Cs<sub>3</sub>PoBr (space group P3m1, no. 156) by r2SCAN+rVV10 => average volume per atom 53 Å3/atom
ScInYN<sub>3</sub> (space group P3m1, no. 156) by SevenNet-0 (machine-learned potential) (remark: without LO-TO splitting) => maximum zone-center phonon frequency (no LO-TO splitting) 517 cm⁻¹
PuOF2 (space group P63/mmc) by the learned potential PET-OMATPES, at its own relaxed structure and not DFT's => equilibrium volume predicted by a machine-learned interatomic potential 11.81 Å3/atom, formation energy from a machine learning potential at its own optimized geometries -3.834 eV/atom, ΔE<sub>MLIP</sub> vs. competing phases (all phases MLIP-relaxed) -58 meV atom⁻¹
SnF<sub>3</sub> (space group R-3, no. 148) by r2SCAN => D<sub>calc</sub> 4.28 g/cm^3, energy above the convex hull of competing phases 29 meV atom⁻¹, cohesive energy 4.05 eV/atom
CuSi<sub>2</sub>P<sub>3</sub> (space group Imm2, no. 44) by r2SCAN => D<sub>calc</sub> 3.30 g/cm^3, energy above the convex hull of competing phases -95 meV atom⁻¹, cohesive energy 4.17 eV/atom, total density of states (TDOS) at E<sub>F</sub> 0.05 per eV per atom
Cs<sub>3</sub>Mn<sub>3</sub>V<sub>4</sub>O<sub>16</sub> (space group P-1, no. 2) by r2SCAN+U (remark: the magnetic order is undecided) => net magnetization 0.5 μ_B/atom
LuGaGe (space group Cmcm, no. 63) by r2SCAN => net magnetization 0.0 μ_B/atom
cubic Rb<sub>2</sub>Te, uniaxial [001] strain of -3%, laterally clamped by PET-OMAD-S (machine-learned potential) => energy relative to the unstrained structure 3.136 meV atom⁻¹, axial stress under uniaxial loading (tensile positive) -0.671 GPa
Sc(BF4)F2 (space group I-4) by r2SCAN => net magnetization 0.0 μ_B/atom
cristobalite-type GeO<sub>2</sub> (space group P4<sub>1</sub>2<sub>1</sub>2, no. 92), (001) in-plane biaxial strain of -1.6% by HSE06 => computed minimum vertical band gap 4.972 eV; vs lab value: unstrained GeO2 (rutile, P42/mnm): band gap 4.68 eV
InGaPAs (space group R3m), +1.5% biaxial strain in the (0001) plane by LDA => computed band gap 0.0 eV
monoclinic TaNi<sub>3</sub> by r2SCAN => formation enthalpy -0.3 eV/atom
PNS (space group I2<sub>1</sub>2<sub>1</sub>2<sub>1</sub>, no. 24) by r2SCAN+rVV10 => average volume per atom 17 Å3/atom
LiF, (111) in-plane biaxial strain of +0.5% by PBEsol+D3(BJ) => average volume per atom 8 Å3/atom; vs lab value: unstrained LiF (Fm-3m): volume 8.17 Å³/atom (diffraction)
SrAu2Ga5 (space group P4mm) by r2SCAN+rVV10 => D<sub>calc</sub> 8.64 g/cm^3, energy above the convex hull of competing phases -5 meV atom⁻¹, cohesive energy 3.55 eV/atom, total density of states (TDOS) at E<sub>F</sub> 0.34 per eV per atom
δ′-NbN (space group P6<sub>3</sub>/mmc, no. 194), (0001) in-plane biaxial strain of -1% by PET-MAD-S 1.6 (machine-learned potential) => energy relative to the unstrained structure 4.210 meV atom⁻¹, average in-plane stress (σ<sub>xx</sub> + σ<sub>yy</sub>)/2 (tensile > 0) -6.441 GPa
BrF (space group Cc, no. 9) by r2SCAN+rVV10 => computed direct gap E<sub>g</sub>^dir 1.85 eV
Rb<sub>7</sub>NbAs<sub>4</sub> (space group Pmn2<sub>1</sub>, no. 31) by r2SCAN+rVV10 => static dielectric constant 11
CuAl3 (space group Cmmm) by PBE => average volume per atom 15 Å3/atom
ScAl<sub>2</sub>N<sub>3</sub> (space group I-4m2, no. 119) by SCAN (remark: doubtful) => hole effective mass (harmonic mean over directions) 1.761 m_e
TlLaO2 (space group R-3m) by HSE06 => computed direct gap E<sub>g</sub>^dir 2.54 eV
TaSSe (space group P21/m), sheet, 2 layers by PBE+D3(BJ) => cleavage energy 0.6 J/m²
NbF<sub>4</sub> (space group C2/m, no. 12) by r2SCAN+rVV10 => formation enthalpy -3.1 eV/atom
VNb<sub>2</sub>CN<sub>2</sub> (space group I4/mmm, no. 139) by PET-MAD-S 1.6 (machine-learned potential) => formation enthalpy -1.0 eV/atom
beta-Cd(OH)<sub>2</sub> by r2SCAN+D4 => D<sub>calc</sub> 4.97 g/cm^3, energy above the convex hull of competing phases -24 meV atom⁻¹; vs lab value: density 4.79 g/cm³ (hexagonal)
YSi<sub>2</sub>TaO<sub>8</sub> (space group I-4m2, no. 119), shear strain of +1.5% between the [001] and [110] directions by PBEsol => static dielectric constant 13
Rb<sub>2</sub>ClF (space group P4/mmm, no. 123) by HSE06@PBE => computed band gap 6.6 eV
Ir$_{2}$PrB$_{2}$ (space group #70) by PBEsol, quasi-harmonic to first order => PBEsol coefficient of linear thermal expansion (CLTE) at room temperature, averaged over the three axes 5.7 ppm/°C, average linear thermal expansion coefficient from 300 to 1000 K calculated with PBEsol 6.6 ppm/°C, average Grüneisen parameter at room temperature (PBEsol) 1.48
(NH4)2Se4 (space group C2) by r2SCAN+rVV10 => computed direct gap E<sub>g</sub>^dir 1.34 eV
CuGaS2 (space group P63/mmc) by MS2 => electron effective mass 0.29 m_e; vs lab value: CuGaS2 (I-42d): electron mass 0.13 m_e (phase-shift-difference)
NaTaO3 (space group R3m) by r2SCAN, of the electrons alone, at long wavelengths => optical refractive index 2.130, refractive index anisotropy (Δn) 0.020
Cu<sub>2</sub>Al<sub>2</sub>Se<sub>3</sub>S (space group C2, no. 5) by HSE06 => computed direct gap E<sub>g</sub>^dir 2.46 eV, D<sub>calc</sub> 4.43 g/cm^3, energy above the convex hull of competing phases 5 meV atom⁻¹